First-principles data

With r²SCAN+rVV10, we obtain for CsKPtH2 in R3m a volume of 28 Å³ per atom. Calculations on Sr3Pd4Si4 in Immm with r²SCAN yield an interband ε2 (0.5 eV) of 59, an interband ε2 (0.75 eV) of 39, an interband ε2 (1 eV) of 29, an interband ε2 (1.25 eV) of 27, an interband ε2 (1.5 eV) of 16 and an interband ε2 (2 eV) of 8.7. With r²SCAN+rVV10, we obtain for Sb2Te2Se in R3m a shear modulus of 20.5 GPa, a Young's modulus of 51.1 GPa, a Poisson ratio of 0.24, a density of 6.23 g/cm³, a hydrostatic bulk modulus of 30.5 GPa and a universal anisotropy index of 1.6. As measured, Sb2Te2Se (R-3m) has a bulk modulus of 44 GPa (powder, high-pressure X-ray diffraction). With GGA-PBEsol, we obtain for Ba3In2As2P2 in Cm a volume of 29 Å³ per atom. With r²SCAN+rVV10, we obtain for SrLaBi in I4/mmm a reflectance (450 nm) of 40 %, a reflectance (550 nm) of 37 %, a reflectance (633 nm) of 34 % and a reflectance (650 nm) of 33 %. With r²SCAN+rVV10, we obtain for Li2PbPaBr8 in P-1 a mean electron mass of 30.00 electron masses. Calculations on CuAuGa in Ama2 with r²SCAN yield a states at the Fermi level per eV per atom of its element (Cu 3d) of 0.10, a states at the Fermi level per eV per atom of its element (Au 5d) of 0.078, a states at the Fermi level per eV per atom of its element (Ga 4s) of 0.13 and a states at the Fermi level per eV per atom of its element (Ga 4p) of 0.30. With r²SCAN, we obtain for Sc4NiB14 in P4/mnc a volume of 9 Å³ per atom. Calculations on a film of P6/mmm TaB2(10-11) on Pm-3m LuPd(110) with r²SCAN+rVV10 yield a work of separation of 2.82 J/m², a shortest distance across of 2.29 Å and a contact potential of 0.93 eV. With r²SCAN, we obtain for Y3Sn2 in P4/mbm a states at the Fermi level of 0.78 per eV per atom. Calculations on AgAlSeS in I212121 with HSE yield an electronic permittivity of 5.43, a refractive index of 2.33, a birefringence of 0.069, a reflectance below the gap of 0.160 and an electronic polarisability of 13.0 Å³ per formula unit. Calculations on La2OTe2 in Ibam with DD-PBE0+SOC yield a calculated smallest direct gap of 1.156 eV. With r²SCAN, we obtain for yttrium fluoride in P63/m a mean Bader charge (Y) of 2.42 e and a mean Bader charge (F) of -0.81 e. With r²SCAN+rVV10, we obtain for Sc3P in Pnma a density of 3.36 g/cm³, an energy above competing phases of -4 meV/atom, a cohesive energy of 4.95 eV/atom and a states at Fermi level of 0.53 per eV per atom. With r²SCAN+rVV10, we obtain for Cu3(TeO3)2I2 in C2/m a sizes of spin moments (with spin-orbit coupling, Cu) of 0.58 μB. With r²SCAN, we obtain for K3BaCu7S6 in C2/m (T = 300 K) a lattice thermal conductivity within one 100 nm grain (a) of 0.93 W/(m K), a lattice thermal conductivity within one 100 nm grain (b) of 0.86 W/(m K) and a lattice thermal conductivity within one 100 nm grain (c) of 0.69 W/(m K). With r²SCAN+rVV10, we obtain for Li2Mg(CO3)2·2H2O in P21/c a calculated band gap of 5.5 eV. Calculations on CuAuF5 in P-1 with r²SCAN+U yield an energy of formation of -1.5 eV per atom. With r²SCAN+rVV10, we obtain for SrYAuTe3 in Pnma a mean Bader basin volume (Sr) of 20.4 Å³, a mean Bader basin volume (Y) of 16.1 Å³, a mean Bader basin volume (Au) of 25.8 Å³ and a mean Bader basin volume (Te) of 39.7 Å³. Calculations on NaLa2AgSe4 in P2/m with r²SCAN+rVV10 yield a hole mass (at 18° from the normal to the bc plane) of 0.57 m_e, a hole mass (along b) of 0.61 m_e and a hole mass (at 18° from c) of 0.78 m_e. Calculations on Cs2DyErSe4 in P-3m1 with HSE (remark: 4f levels left out) yield a calculated band gap of 2.6 eV. With r²SCAN0, we obtain for trigonal bismuth trifluoride a net moment of 0.0 μB per atom. With r²SCAN+rVV10 with HSE06 band edges, we obtain for Cd-site Y in cadmium sulphide in P63mc (lattice site 2a (0 0 0), growth environment most favourable for its incorporation) a formation energy with Fermi level in mid gap of 0.27 eV. With r²SCAN, we obtain for La3AcSi4O13 in P-1 a shear modulus of 41 GPa and a Young's modulus of 106 GPa. With r²SCAN+U, we obtain for MnVWO6 in P-1 an elastic constant (C44) of 47.9 GPa, an elastic constant (C55) of 52.2 GPa, an elastic constant (C66) of 87.9 GPa, an elastic constant (C14) of -2.2 GPa, an elastic constant (C15) of -5.8 GPa and an elastic constant (C16) of -3.1 GPa. Calculations on ordered Sn0.5Si0.3Ge0.2 in Cm with GGA-PBEsol yield a density of states within about 0.4 eV of the Fermi level of 0.105 states/eV per atom and an energy of mixing from SnGe and SnSi in the Cm structure of 7.975 meV/atom. With r²SCAN+rVV10, we obtain for AgSb4Te7 in P-3m1 a mean interband ε2 from 800 to 2500 nm of 23. Calculations on Li2AgMnCl6 in P1 with r²SCAN+U yield a mean Bader charge (Li) of 0.92 e, a mean Bader charge (Ag) of 0.80 e, a mean Bader charge (Mn) of 1.52 e and a mean Bader charge (Cl) of -0.69 e. With r²SCAN, we obtain for Cd2Zr3O8 in C2/m a calculated band gap of 3.8 eV. With r²SCAN, we obtain for Hf2Co2Zn in Immm a log moment slope with log volume of 2.31 and a hydrostatic bulk modulus of 154 GPa. Calculations on InGaSn in Fmmm with r²SCAN yield a states at the Fermi level per eV per atom of its element (In 5s) of 0.12, a states at the Fermi level per eV per atom of its element (In 5p) of 0.27, a states at the Fermi level per eV per atom of its element (Ga 4s) of 0.12, a states at the Fermi level per eV per atom of its element (Ga 4p) of 0.25, a states at the Fermi level per eV per atom of its element (Sn 5s) of 0.081 and a states at the Fermi level per eV per atom of its element (Sn 5p) of 0.39. With PBE0, we obtain for F on O's site next to interstitial H in wurtzite BeO in P63mc (remark: some electrons of F_O–H_i(-4) may be the host's own; F_O–H_i(-4) may not be converged; some electrons of F_O(-3) may be the host's own) a binding energy (positive if they attract) (F_O(-3) + H_i(-1) → F_O–H_i(-4)) of -0.13 eV.